{"compound": "Cu1 Na1 O1", "space_group": "I4/mmm, #139", "method": "HSE06 hybrid DFT", "computed VBM–CBM gap [eV]": 2.68}
{"compound": "Mo1 Tc1 Zr2", "space_group": "Fm-3m, #225", "method": "r2SCAN+rVV10", "computed VBM–CBM gap [eV]": 0.00}
{"compound": "O8 Rb1 Sb1 W2", "space_group": "Cc, #9", "method": "DD-r2SCANH with spin-orbit coupling", "computed VBM–CBM gap [eV]": 3.99}
{"compound": "Hg1 Na2 Se4 Sn1", "space_group": "I-4, #82", "method": "HSE06 hybrid DFT", "computed VBM–CBM gap [eV]": 1.98}
{"compound": "Ac1 Br6 La1", "space_group": "P-6, #174", "method": "DD-r2SCANH with spin-orbit coupling", "computed VBM–CBM gap [eV]": 5.71}
{"compound": "Cs6 Pt1 S2", "space_group": "Pnma, #62", "method": "r2SCAN+rVV10", "computed VBM–CBM gap [eV]": 2.50}
{"compound": "Li2O", "space_group": "Fm-3m", "system": "-2% biaxial strain in the (001) plane", "method": "DFT-LDA", "computed VBM–CBM gap [eV]": 4.92, "observed": "unstrained Li2O (Fm-3m): band gap = 8.0 eV"}
{"compound": "Al2 As1 Sb1", "space_group": "P-4m2, #115", "system": "+0.75% isotropic strain within the (001) plane", "method": "GW (G0W0@PBE)", "computed VBM–CBM gap [eV]": 1.30}
{"compound": "Co1 Li1 P1", "space_group": "P4/nmm, #129", "method": "DFT (PBE)", "computed VBM–CBM gap [eV]": 0.00}
{"compound": "Ba4 I5 Sn1", "space_group": "C2/m, #12", "method": "HSE06 hybrid DFT", "computed VBM–CBM gap [eV]": 0.61}
{"compound": "Hf1 O4 Pb2", "space_group": "P2_1/c, #14", "method": "HSE06 hybrid DFT", "computed VBM–CBM gap [eV]": 3.78}
{"compound": "Cd5 Mg1 O6", "space_group": "C2, #5", "method": "HSE06@PBE", "computed VBM–CBM gap [eV]": 1.43}
{"compound": "Be1 Ni3 Sc3 Si2", "space_group": "P-62m, #189", "method": "r2SCAN meta-GGA", "computed VBM–CBM gap [eV]": 0.00}
{"compound": "In1 N4 Sc2 Y1", "space_group": "I4/mmm, #139", "method": "DFT-LDA", "computed VBM–CBM gap [eV]": 0.56}
{"compound": "ScAlN2", "space_group": "P3m1", "system": "+2.4% biaxial strain in the (0001) plane, other dimensions held", "method": "GW (G0W0@PBE)", "computed VBM–CBM gap [eV]": 3.97}
{"compound": "Yb2ScSi2", "space_group": "P4/mbm", "method": "r2SCAN meta-GGA", "computed VBM–CBM gap [eV]": 0.00}
{"compound": "Pb3 Se1 Te2", "space_group": "P-3m1, #164", "system": "under 1 GPa", "method": "HSE06@PBE", "computed VBM–CBM gap [eV]": 0.92}
{"compound": "zinc silicon nitride", "space_group": "R3m, #160", "system": "-1.5% isotropic strain within the (0001) plane", "method": "HSE06@PBE", "computed VBM–CBM gap [eV]": 2.27}
{"compound": "rubidium metasilicate", "space_group": "Cmcm, #63", "method": "HSE06 hybrid DFT", "computed VBM–CBM gap [eV]": 5.30}
{"compound": "Al1 As3 Ga2 O12", "space_group": "C2, #5", "method": "HSE06 hybrid DFT", "computed VBM–CBM gap [eV]": 5.96}
{"compound": "LiMgBO3", "space_group": "C2/c", "method": "GW (G0W0@r2SCAN)", "computed VBM–CBM gap [eV]": 8.45}
{"compound": "aluminum nitride", "system": "-2.25% uniaxial strain parallel to [11-20]", "method": "GW (G0W0@PBEsol)", "computed VBM–CBM gap [eV]": 5.96, "observed": "unstrained AlN (adamantine, P63mc): band gap = 6.2 eV (300 K)"}
{"compound": "rorisite (calcium chloride fluoride)", "space_group": "P4/nmm, #129", "method": "HSE06 hybrid DFT", "computed VBM–CBM gap [eV]": 7.29}
{"compound": "delafossite copper indium oxide", "space_group": "R-3m, #166", "method": "B3LYP", "computed VBM–CBM gap [eV]": 2.13}
{"compound": "Rb2LiNiF6", "space_group": "I4/mmm", "method": "HSE06 hybrid DFT", "computed VBM–CBM gap [eV]": 3.05}
{"compound": "cryolite-type Na3ScCl6", "method": "HSE06 hybrid DFT", "computed VBM–CBM gap [eV]": 5.62}
{"compound": "Bi1 Cs4 H1", "space_group": "Cmc2_1, #36", "method": "DD-r2SCANH with spin-orbit coupling", "computed VBM–CBM gap [eV]": 1.17}
{"compound": "Al1 I1 Se1", "space_group": "Pmn2_1, #31", "method": "r2SCAN+rVV10", "computed VBM–CBM gap [eV]": 2.07}
{"compound": "C1 Hf1 N1 Nb1", "space_group": "P3m1, #156", "method": "WC", "computed VBM–CBM gap [eV]": 0.00}
{"compound": "(100) Ga1 N4 Sc3 surface", "space_group": "I4/mmm, #139", "system": "film 4.5 angstroms in thickness", "method": "HSE06 hybrid DFT", "computed VBM–CBM gap [eV]": 2.47}
{"compound": "Au1 Cl6 Cs2 Cu1", "space_group": "I4/mmm, #139", "method": "HSEsol", "computed VBM–CBM gap [eV]": 1.40}
{"compound": "β-Si3N4", "space_group": "P63/m", "system": "(0001) surface, 4.4 Å film", "method": "DFT-LDA", "computed VBM–CBM gap [eV]": 1.27, "observed": "bulk Si3N4 (amorphous): band gap = 5.0 eV (approximate value)"}